Calculated properties

At the r2SCAN+rVV10 level, FrCuCmS$_3$ (Cmcm, #63) shows a mean atomic volume of 27.0 Å^3/atom.
According to DFT-HSE06, Pt7Au (Fm-3m) has a mean atomic volume of 15.4 Å^3/atom.
At the r2SCAN+rVV10 level, TbPSe$_4$ (P$\bar{1}$, #2) shows a mean atomic volume of 27.0 Å^3/atom.
According to DFT-PBEsol, La4Cu3Ge (Pmm2) (+2.4% biaxial strain in the (001) plane) has a mean atomic volume of 24.3 Å^3/atom.
According to DFT-r2SCAN, Li$_3$Nb$_4$O$_{12}$ (P1, #1) has a mean atomic volume of 11.3 Å^3/atom.
At the MACE-MPA-0 (machine-learned potential) level, Ca$_8$N$_2$P$_2$TeSe (Amm2, #38) shows a mean atomic volume of 23.7 Å^3/atom.
At the rev-vdW-DF2 level, BaGa$_2$Se$_2$Te$_2$ (Cccm, #66) shows a mean atomic volume of 33.2 Å^3/atom.
At the DFT-r2SCAN level, a random substitutional alloy of LaLu$_x$Rh$_{1-x}$O$_3$ (x = 0.75) (Pnma, #62) shows a mean atomic volume of 14.1 Å^3/atom.
When CuInS2 (I-42d) is measured, the volume is 21.20 Å³/atom (diffraction). According to r2SCAN+D4, CuInS2 (R3m) has a mean atomic volume of 21.0 Å^3/atom.
At the DFT-r2SCAN level, Ni$_3$PdGe$_4$ (Pm, #6) shows a mean atomic volume of 14.0 Å^3/atom.
At the DFT-r2SCAN level, MgZnO$_2$ (I4$_1$/amd, #141) shows a mean atomic volume of 9.5 Å^3/atom.
According to DFT-r2SCAN, Cs$_2$KRbAu$_2$P$_2$ (Pm, #6) (at 8 GPa) has a mean atomic volume of 26.1 Å^3/atom.
According to DFT-HSE06, K$_2$MnSn$_3$O$_8$ (R3m, #160) has a mean atomic volume of 16.3 Å^3/atom.
As measured, CsTmZnTe3 (Cmcm) has a volume of 34.86 Å³/atom (153 K, diffraction). According to HSE06+D3, CsTmZnTe$_3$ (Cmcm, #63) has a mean atomic volume of 33.1 Å^3/atom.
At the DFT-r2SCAN level, La2Zn4GaGe3 (P-4m2) shows a mean atomic volume of 19.7 Å^3/atom.
At the DFT-r2SCAN level, Sr$_2$BiSbO$_6$ (P2$_1$/c, #14) shows a mean atomic volume of 14.7 Å^3/atom.
According to SG4, Mg$_3$Hf$_4$Zr$_2$ (P$\bar{1}$, #2) (at 3 GPa) has a mean atomic volume of 21.5 Å^3/atom.
According to DFT-PBEsol, MoWCr$_2$Ni$_2$ (Imm2, #44) (1 + 1 superlattice) has a mean atomic volume of 12.2 Å^3/atom.
At the r2SCAN+U level, Sr$_3$CoIrO$_6$ (C2/c, #15) shows a mean atomic volume of 13.5 Å^3/atom.
According to DFT-HSE06, BaSrPd$_2$Zn$_2$ (P$\bar{3}$m1, #164) has a mean atomic volume of 25.9 Å^3/atom.
At the r2SCAN+rVV10 level, C13H14Cl2N4OZn (P2/c) shows a mean atomic volume of 10.1 Å^3/atom.
At the OFR2 level, KGeO$_6$I (P312, #149) (-1.2% uniaxial strain along [1-100]) shows a mean atomic volume of 14.6 Å^3/atom.
According to DFT-PBEsol, Ni$_2$PdSn$_4$ (C2/m, #12) has a mean atomic volume of 18.8 Å^3/atom.
At the DFT-r2SCAN level, Sr$_2$Pd$_3$Sn$_2$ (C2/m, #12) shows a mean atomic volume of 24.7 Å^3/atom.